HSE12s predicts that Ge4SSeTe2 (R3m) (-1.5% biaxial strain in the (0001) plane, other dimensions held) has a computed Eg of 0.29 eV.
DFT-HSE06 gives SrCuBSe3 (P6_3/m) a computed Eg of 2.83 eV.
DFT-r2SCAN gives PdAuAgIn (I-4m2) a computed Eg of 0.00 eV.
DFT-HSE06 gives Cs2K4Pd3C6 (C2/m) a computed Eg of 2.36 eV.
DFT-HSE06 gives Mn2SnS6 (C2/m) a computed Eg of 1.00 eV.
r²SCANh gives Pb3SnTe4 (Cmmm) a computed Eg of 0.93 eV.
DFT-HSE06 gives YRu3O9 (Cmc21) a computed Eg of 0.78 eV.
DFT-r2SCAN predicts that SrHf2CoP4 (P21/m) has a computed Eg of 0.00 eV.
DFT-HSE06 predicts that Mg5Zn2O7 (I4/mmm) has a computed Eg of 4.40 eV.
DFT-HSE06 gives Ba3HfNb4O15 (P4bm) a computed Eg of 3.68 eV.
HSEsol predicts that Cd31SnSe24S8 (Cm) has a computed Eg of 0.93 eV.
DD-r²SCANH predicts that AgHI2 (I4/mcm) has a computed Eg of 2.57 eV.
DFT-HSE06 predicts that HfZr2N4 (Cmcm) has a computed Eg of 0.72 eV.
DFT-r2SCAN predicts that Mg2RuGa3 (Cmcm) has a computed Eg of 0.00 eV.
r²SCAN+rVV10 predicts that CsFeAlH6 (P312) has a computed Eg of 1.65 eV.
In the lab, VOCl (Pmmn) shows an optical gap of 2.1 eV (roughly, at an unstated temperature, by optical absorption, on thin flakes). HSE12 predicts that vanadium(III) oxide chloride (VOCl) (Pmmn) has a computed Eg of 3.27 eV.